We ran r2SCAN on PaRu$_{3}$Ga$_{2}$ (P$\bar{3}$m1) and found that its real part ε$_{1}$ of the complex permittivity for 633 nm light is 11 and its ε″(633 nm) is 22. We ran HSE06 on ZrW$_{17}$Se$_{36}$ (P$\bar{6}$m2) and found that its computed electronic band gap is 0.00 eV. We ran r2SCAN on MgB$_{4}$ (Pnma) (600 K) and found that its a-axis lattice thermal conductivity is 5.4 W m-1 K-1, its lattice contribution to the b-axis thermal conductivity is 9.4 W m-1 K-1 and its c-axis lattice thermal conductivity is 6.4 W m-1 K-1. When RbHoO$_{2}$ (R$\bar{3}$m) is calculated with r2SCAN, the energy separation ΔE to the next valence band is 0.00 eV. When akimotoite (MgSiO$_{3}$) (uniaxial strain ε = +0.75% along [1$\bar{1}$00]) is calculated with rigid-ion Morse (force field), the total energy per atom referenced to zero strain is 0.308 meV/atom and the uniaxial normal stress (compression negative) is 1.296 GPa. When Ca2PbSnSi2O10 (P-1) is calculated with r2SCAN, the enthalpy of formation is -2.56 eV per atom. We ran LDA+U on L12 TmAl$_{3}$ and found that its cell volume per atom is 17.9 Å³ per atom. When NaMnP (P4/nmm) is calculated with r2SCAN, the formation energy relative to the convex hull is 0.0 meV/atom, the cohesive energy per atom is 3.28 eV per atom and the density ρ is 3.22 g/cc. Experimentally, it has a density of 3.13 g/cm³ (Cu2Sb type, measured density). We ran r²SCAN with HSE06 band edges on vanadium at the tin position in Mg$_{2}$SnGeP$_{4}$ (I$\bar{4}$) and found that its charge-state transition level (0/+1) referenced to the VBM is 0.37 eV, its charge-state transition level (0/+1) under the CBM is 1.90 eV, its charge-state transition level (-1/0) referenced to the VBM is 1.14 eV and its charge-state transition level (-1/0) under the CBM is 1.13 eV. We ran MGGAC on Ti$_{3}$Si$_{5}$C$_{8}$ (P3m1) (in the unit cell of Zr$_{3}$Si$_{5}$C$_{8}$) and found that its orientationally averaged effective hole mass (harmonic average) is 0.658 m0. We ran r2SCAN on CoPd6Cu (P4/mmm) and found that its magnetization is 0.39 T and its spin polarization ratio at the Fermi level is -46 %. We ran LDA on a neutral lithium antisite on the thallium site in Na$_{2}$LiTlCl$_{6}$ (R3) (40-atom host supercell, chemical potentials taken from the elemental phases) (remark: doubtful: it includes the strain energy of another functional's geometry) and found that its defect formation energy is 0.96 eV. When an antimony–fluorine defect pair (Sb$_{Ge}$–F$_{i}$) in diamond-cubic Ge is calculated with HSE06 (remark: shallow levels aren't counted), the lowest-energy charge state throughout the bandgap is 0 e. When rock-salt HgSe (Fm$\bar{3}$m) is calculated with WC, the N(E) within ~0.4 eV of E$_{F}$ is 0.499 states/eV per atom. We ran r2SCAN on Sc$_{3}$TiSn$_{2}$C$_{2}$ (P3m1) and found that its interband contribution to ε$_{2}$ at 3 eV is 12 and its interband contribution to ε$_{2}$ at 5 eV is 9.5. We ran r2SCAN on Nb$_{2}$CoGe (P2$_{1}$/m) and found that its mean Bader charge on niobium atoms is 1.05 e, its mean Bader charge on cobalt atoms is -1.00 e and its mean Bader charge on germanium atoms is -1.11 e. We ran r2SCAN on ZnIn$_{2}$SnF$_{6}$ (R$\bar{3}$) and found that its C15 is 2.8 GPa. We ran r²SCAN+D3(BJ) on silver at the zinc position in HgZnSe$_{2}$ (I$\bar{4}$2d) (1 of 8 replaced) and found that its computed largest energy gap near the Fermi level is 0.344 eV and its computed HOMO-LUMO gap is 0.000 eV. We ran r2SCAN on Sc$_{6}$AsP$_{3}$S$_{2}$ (C2/m) and found that its C11 is 219 GPa, its C12 is 39.5 GPa, its C13 is 42.7 GPa, its C22 is 192 GPa, its C23 is 73.4 GPa and its C33 is 186 GPa. We ran r2SCAN on MnAsO2At (P21/m) and found that its formation energy relative to the convex hull is 167 meV/atom, its density ρ is 6.57 g/cc and its formation energy with SOC is -1.069 eV per atom. We ran r2SCAN on B2 NiAl(221) (spin polarization neglected) and found that its work function φ is 4.61 eV. When NiAl (CsCl structure (B2), Pm-3m) is measured, the work function is 4.81 eV ((110) face, photoemission low-energy cutoff). When Sr$_{3}$LaMg$_{4}$ (P4/mmm) is calculated with r2SCAN (remark: the magnetic order is undecided), the magnetic moment is 0.05 μB/atom. We ran r2SCAN on Sc$_{3}$Zr$_{5}$N$_{8}$ (R$\bar{3}$m) and found that its principal EFG component V$_{zz}$ at the Sc site is 0.18 ×10²¹ V/m², its scandium electric field gradient (EFG) asymmetry parameter is 0.80, its magnitude of the Sc quadrupole coupling constant is 0.975 MHz and its maximum scandium nuclear quadrupole resonance (NQR) frequency is 0.195 MHz. We ran SCAN on Pt$_{8}$SeS$_{7}$ (P1) (remark: doubtful: it includes the strain energy of another functional's geometry) and found that its PtS–PtSe mixing energy (P42/m endmembers as reference) is 6.617 meV/atom. When Pt$_{2}$Te$_{3}$ (R$\bar{3}$m) is calculated with r²SCAN+rVV10, the C11 is 167 GPa, the C12 is 63.0 GPa, the C13 is 37.2 GPa, the C33 is 55.5 GPa, the C44 is 36.0 GPa and the C14 is 20.1 GPa. When ScPtGa (Pnma) is calculated with r2SCAN, the Ga 4p orbital occupancy per atom is 2.5 and the centre of gravity of the occupied Ga 4p states with respect to the Fermi energy is -3.23 eV. We ran r2SCAN on BaAuZn (P6$_{3}$/mmc) and found that its computed electronic band gap is 0.00 eV. When BaYCuSe$_{3}$ (Cmcm) is calculated with PBEsol (remark: doubtful), the static k value is 16.0. We ran r2SCAN on ErFeC(211) (P4$_{2}$/mmc) and found that its surface energy per unit area is 2.00 J/m^2. We ran r2SCAN on chalcopyrite CdSnP2 (I-42d) and found that its bulk modulus B is 65 GPa. When the crystalline TaVN$_{2}$/a-HfO$_{2}$ interface, with 7 interfacial O atoms per nm² is calculated with r²SCAN with HSE06 band edges (remark: a learned potential made the glass; doubtful), the p-type Schottky barrier height is 2.945 eV. We ran r²SCAN+rVV10 on RbK2OI (P4/mmm) and found that its mean Bader charge on rubidium atoms is 0.77 e, its mean Bader charge on potassium atoms is 0.79 e, its mean Bader charge on oxygen atoms is -1.52 e and its mean Bader charge on iodine atoms is -0.82 e.